{"compound": "monoclinic scandium orthoniobate", "space_group": "C2/c, no. 15", "system": "(010) facet, 5.2-Å-thick slab", "method": "DFT-HSE06", "remark": "doubtful: the cells may differ in a second way, such as a distortion that only some of them made, so their differences needn't come from the stated change", "computed smallest direct gap [eV]": 5.228, "measured": "ScNbO4 (P2/c): optical gap 4.8 eV (from a fit with excitons, not a Tauc plot, at room temperature, by diffuse reflectance, on a powder)"}
{"compound": "Ru3Sn2S2", "space_group": "R-3m", "method": "DFT-r2SCAN", "sizes of spin moments (with spin-orbit coupling, Ru) [μB]": 0.43}
{"compound": "monoclinic Ba4PtAg2", "space_group": "C2/m, no. 12", "method": "DFT-r2SCAN", "energy of formation [eV/atom]": -0.44}
{"compound": "VSe4", "space_group": "C2/c", "method": "r2SCAN+rVV10", "elastic constant (C11) [GPa]": 69.6, "elastic constant (C12) [GPa]": 7.9, "elastic constant (C13) [GPa]": 23.6, "elastic constant (C22) [GPa]": 33.8, "elastic constant (C23) [GPa]": 9.1, "elastic constant (C33) [GPa]": 35.3}
{"compound": "orthorhombic Eu3Fe4Ge4", "space_group": "Immm, no. 71", "method": "PBE+U", "lattice constant a [Å]": 4.499, "lattice constant b [Å]": 6.683, "lattice constant c [Å]": 14.16}
{"compound": "tetragonal Pd2CuSn", "space_group": "P4/mmm, no. 123", "method": "SevenNet-l3i5 (machine-learned potential)", "remark": "without LO-TO splitting", "top optical phonon [cm-1]": 179}
{"compound": "tetragonal Y2Pd5Cu2Zn", "space_group": "P4/mbm, no. 127", "method": "DFT-r2SCAN", "width of hyperbolic range [eV]": 0.00, "mean interband ε2 from 800 to 2500 nm": 44}
{"compound": "triclinic C12H32Er2O22", "space_group": "P-1, no. 2", "method": "r2SCAN+rVV10", "electrons per atom (filled shells, O 2p)": 4.8, "band centre from the valence band top (filled shells, O 2p) [eV]": -2.80}
{"compound": "tetragonal CuHg2GaTe4", "space_group": "I-42m, no. 121", "method": "r2SCAN+rVV10", "rms displacement along one axis at 0 K (Cu) [Å]": 0.054, "rms displacement along one axis at 0 K (Hg) [Å]": 0.046, "rms displacement along one axis at 0 K (Ga) [Å]": 0.047, "rms displacement along one axis at 0 K (Te) [Å]": 0.041}
{"compound": "orthorhombic KCa2Br5", "space_group": "Immm, no. 71", "method": "r2SCAN+rVV10", "energy above hull [meV/atom]": 50, "cohesive energy [eV/atom]": 3.79, "density [g/cm³]": 3.51}
{"compound": "CuSe2Br", "space_group": "P21/c", "system": "at 300 K", "method": "r2SCAN+rVV10", "lattice thermal conductivity [W/(m K)]": 1.1, "isotopically pure lattice thermal conductivity [W/(m K)]": 1.1, "lattice thermal conductivity in 100 nm grains [W/(m K)]": 0.84, "lattice thermal diffusivity [mm²/s]": 0.67, "isochoric heat capacity [MJ/(m³ K)]": 1.59, "heat capacity weighted anharmonic linewidth percent of frequency": 2.5}
{"compound": "tetragonal BaFeRhP2", "space_group": "I-4m2, no. 119", "system": "uniaxial [001] strain of +1%, laterally clamped", "method": "DFT-PBEsol", "lowest optical phonon at the zone centre (negative if imaginary) [cm⁻¹]": 86.70}
{"compound": "monoclinic Ba2OsHO6", "space_group": "Cm, no. 8", "system": "neutral O-site vacancy (site 5 of 5), supercell size: 30 atoms", "method": "HSEsol", "remark": "not the ground state", "computed gap between filled and empty levels [eV]": 0.361, "net spin moment of the cell [μB]": 5, "largest spin moment on one atom [μB]": 0.947}
{"compound": "monoclinic GdCu8Mg3InSi3Te4Se12", "space_group": "Pm, no. 6", "method": "DFT-r2SCAN", "remark": "the magnetic order is undecided", "largest atomic moment [μB]": 6.99, "magnetisation [T]": 0.11, "lead of parallel spins over the best other order [meV per magnetic atom]": -1}
{"compound": "C8H6CrS4", "space_group": "P-1", "method": "DFT (LDA)", "remark": "doubtful", "mean electron mass [m_e]": 1.75}
{"compound": "orthorhombic In3AsSSe2", "space_group": "Pmn21, no. 31", "system": "substitutional Sb impurity at the As site, 1 of 4 replaced", "method": "DFT-r2SCAN", "lattice constant a [Å]": 4.170, "lattice constant b [Å]": 16.74, "lattice constant c [Å]": 5.991, "mean distance from the doped site to its 4 nearest neighbours [Å]": 2.768, "change in volume per atom [%]": 2.005}
{"compound": "a-Si21.7Al9.6B4.3O64.3", "method": "r2SCAN+rVV10", "remark": "a learned potential made the glass", "harmonic heat capacity (100 K) [J/(g K)]": 0.270, "harmonic heat capacity (150 K) [J/(g K)]": 0.426, "harmonic heat capacity (200 K) [J/(g K)]": 0.558, "harmonic heat capacity (250 K) [J/(g K)]": 0.669, "harmonic heat capacity (300 K) [J/(g K)]": 0.763, "harmonic heat capacity (400 K) [J/(g K)]": 0.905}
{"compound": "orthorhombic UPu2S5", "space_group": "Pnma, no. 62", "method": "DFT-r2SCAN", "mean Bader charge (U) [e]": 2.12, "mean Bader charge (Pu) [e]": 1.82, "mean Bader charge (S) [e]": -1.15}
{"compound": "a-Al28.3Ca14.6O57.1", "method": "DFT-r2SCAN", "remark": "a learned potential made the glass", "static dielectric constant": 9.16}
{"compound": "cubic Mg4P6N12Te", "space_group": "I-43m, no. 217", "method": "DFT-r2SCAN", "volume [Å³/atom]": 12.9}
{"compound": "rhombohedral PuIBrF", "space_group": "R3m, no. 160", "method": "r2SCAN+rVV10", "energy of formation [eV/atom]": -2.54}
{"compound": "monoclinic Pa8HfS17", "space_group": "C2/m, no. 12", "method": "DFT-r2SCAN", "net spin moment (with spin-orbit coupling) [μB per formula unit]": 9.11}
{"compound": "Ir(111)/TiN(110)", "method": "r2SCAN+rVV10", "work of separation [J/m²]": 4.13, "work of adhesion (at most twice the metal's surface energy) [J/m²]": 4.13, "contact angle [degrees]": 65, "spacing [Å]": 2.09}
{"compound": "orthorhombic CaTa2N4", "space_group": "Cmcm, no. 63", "method": "r2SCAN shifted to the HSE06 gap", "computed onset above band gap [eV]": 0.52, "onset of direct absorption at 10 per μm [eV]": 2.31, "direct absorption at 589 nm [per μm]": 5.3, "efficiency of an ideal solar cell 0.5 μm thick by direct absorption [%]": 18.0}